monoclinic ordered MgGeAs₁.₅P₀.₅ (C2)
functional: DFT (r2SCAN)
peak center of the strongest Raman line: 209 cm-1
strongest Raman peak area as % of total spectral area: 21
Raman efficiency of the strongest peak: 1500 ×10⁻⁹ per cm per sr
Raman efficiency summed over all modes: 7400 ×10⁻⁹ per cm per sr
average electronic permittivity ε_el: 9.58

La₃Ir/a-SiO₂ interface
functional: r²SCAN with HSE06 band edges
remark: a learned potential made the glass; doubtful
p-type Schottky barrier height: 6.298 eV

rhombohedral chromium silicon tritelluride (R3̄)
functional: r²SCAN+rVV10
modulus of rigidity: 19.3 GPa
elastic modulus (E): 48.0 GPa
negative ratio of transverse to axial strain: 0.24
density: 5.51 g/cm³
bulk modulus of elasticity: 24.6 GPa
elastic anisotropy index Aᵁ: 3.9
lab value: density = 5.621 g/cm³ (hexagonal, calculated from X-ray cell), bulk modulus = 37 GPa

Pb(111)/Al-terminated LiAlO₂(101) (γ-LiAlO2 type)
functional: r²SCAN+rVV10 with HSE06 band edges
n-type Schottky barrier height: 2.79 eV

InVO4 (Cmcm)
functional: optB88-vdW
calculated E_gap: 3.00 eV

tetragonal ordered NaLiSe₀.₅S₀.₅ (P4mm)
functional: DFT (r2SCAN)
effective mass of electrons: 0.32 m0

hexagonal La₃AgGeS₇ (P6₃)
functional: DFT (r2SCAN)
highest phonon frequency ω_max: 430 cm-1
frequency of the highest longitudinal optical (LO) mode at the Γ point: 430 cm-1
DOS-weighted average phonon frequency ω_av: 187 cm-1
Debye temperature from the mean phonon frequency: 360 K
widest gap in the phonon density of states: 65 cm-1
ZPE: 34.9 meV per atom

orthorhombic TaMnB (Pmma)
functional: DFT (r2SCAN)
number of electrons in occupied 5d states per Ta atom: 3.9
E_F-referenced center of mass of the occupied Ta 5d partial DOS: -3.23 eV
number of electrons in occupied 3d states per Mn atom: 5.9
E_F-referenced center of mass of the occupied Mn 3d partial DOS: -1.99 eV
number of electrons in occupied 2p states per B atom: 2.7
E_F-referenced center of mass of the occupied B 2p partial DOS: -4.01 eV

tetragonal Sc₃PdAg₂ (P4/mmm), (110) surface plane, 9.4 Å thick layer
functional: DFT-PBEsol
surface energy: 1.29 J/m^2

monoclinic Mg₃Te₂Se (Cc), temperature: 300 K
functional: r²SCAN+rVV10
lattice thermal conductivity κ_L of an individual 100 nm crystallite along the a axis: 4.2 W/(m·K)
lattice contribution to the thermal conductivity along b within one grain of size 100 nm: 3.7 W/(m·K)
lattice contribution to the thermal conductivity along c within one grain of size 100 nm: 4.3 W/(m·K)

monoclinic Ni₅Pt₂ (C2/m), (311̄) surface plane, outermost layer Ni₅Pt₂, subsurface Ni₅Pt₂
functional: DFT (r2SCAN)
surface energy: 1.88 J/m^2

CaLaGa3S7 (P21), Mg on Ga's site, site 2a at 0.51 0.15 0.76, in the growth that favours it most
functional: r²SCAN with HSE06 band edges
midgap formation energy: 0.60 eV

tetragonal LaMgB₁₂ (P4/mmm)
functional: DFT (r2SCAN)
remark: metallic, and in good metals electrons carry most of the heat
K/G: 2.75
longitudinal elastic wave velocity (v_l): 8.46 km s⁻¹
v_t: 4.18 km s⁻¹
mean acoustic wave velocity: 4.70 km s⁻¹
Debye temperature T_D: 648 K
glass limit of κ_lat: 2.0 W/(m·K)

cubic Sr₄Fe₃ReO₁₂ (Im3̄m)
functional: r²SCAN+U
number of electrons in occupied 3d states per Fe atom: 5.7
normalized first moment of the occupied Fe 3d projected density of states about the VBM: -5.85 eV
number of electrons in occupied 5d states per Re atom: 3.8
normalized first moment of the occupied Re 5d projected density of states about the VBM: -7.27 eV
number of electrons in occupied 2p states per O atom: 5.1
normalized first moment of the occupied O 2p projected density of states about the VBM: -3.44 eV

scheelite strontium tungsten oxide, native W interstitial
functional: hybrid DFT (HSE06)
charge-state transition level (4+/3+) referenced to the VBM: 1.83 eV
charge-state transition level (4+/3+) under the CBM: 4.21 eV
charge-state transition level (3+/2+) referenced to the VBM: 2.49 eV
charge-state transition level (3+/2+) under the CBM: 3.56 eV
charge-state transition level (2+/1+) referenced to the VBM: 3.55 eV
charge-state transition level (2+/1+) under the CBM: 2.50 eV

tungsten-oxygen glass (25 at.% W and 75 at.% O), Co atom occupying a W site
functional: hybrid DFT (HSE06)
remark: this method missed its lab check; a learned potential made the glass; only 3 of 6 sites gave a value
σ[ε_vert(-1→-2) − E_VBM] over sites: 0.24 eV
σ[ε_vert(-2→-1) − E_VBM] over sites: 0.55 eV

C20H14O10Zn (P-1)
functional: r²SCAN+rVV10
average volume per atom: 9.2 Å3/atom
lab value: volume = 9.52 Å³/atom (293 K, diffraction)

tetragonal Ag₂MgSnS₄ (I4̄), Mg antisite on the Ag site, Wyckoff position 2a (0, 0, 0)
functional: hybrid DFT (HSE06)
remark: further charges may be stable
charge-state transition level (1+/0) referenced to the VBM: 1.89 eV
charge-state transition level (1+/0) under the CBM: 0.04 eV

monoclinic TlBaVS₄ (P2₁/m)
functional: r²SCAN+rVV10
number of electrons in occupied 6s states per Tl atom: 1.9
normalized first moment of the occupied Tl 6s projected density of states about the VBM: -3.66 eV
number of electrons in occupied 6p states per Tl atom: 0.9
number of electrons in occupied 5p states per Ba atom: 6.0
normalized first moment of the occupied Ba 5p projected density of states about the VBM: -11.94 eV
number of electrons in occupied 3d states per V atom: 3.8

tetragonal CuHg₂ScSe₄ (I4̄)
functional: ωB97X
calculated E_gap: 5.79 eV

CuPt-ordered Ga₀.₅Al₀.₅As, As antisite on the Al site
functional: hybrid DFT (HSE06)
charge-state transition level (2+/1+) referenced to the VBM: 0.66 eV
charge-state transition level (2+/1+) under the CBM: 1.05 eV
charge-state transition level (1+/0) referenced to the VBM: 1.05 eV
charge-state transition level (1+/0) under the CBM: 0.67 eV

orthorhombic scandium sesquitelluride (Immm)
functional: r²SCAN+rVV10
bulk modulus: 39 GPa

tetragonal AgVF₆ (P4₂/mcm), electrons
functional: HSE06 with spin–orbit coupling
remark: The electrons are so heavy that they may hop rather than move in bands, which the calculation assumes
Seebeck coefficient α for a doping density of 1e+18/cm³ at room temperature: -842 uV/K
Seebeck coefficient α for a doping density of 1e+19/cm³ at room temperature: -644 uV/K
Seebeck coefficient α for a doping density of 1e+20/cm³ at room temperature: -446 uV/K
Seebeck coefficient α for a doping density of 1e+21/cm³ at room temperature: -250 uV/K

trigonal Mn₂PdO₆ (P3̄1m)
functional: r²SCAN with spin–orbit coupling
magneto-crystalline anisotropy energy density K_MCA: 0.81 MJ/m³
magnetocrystalline anisotropy energy: 0.24 meV per magnetic atom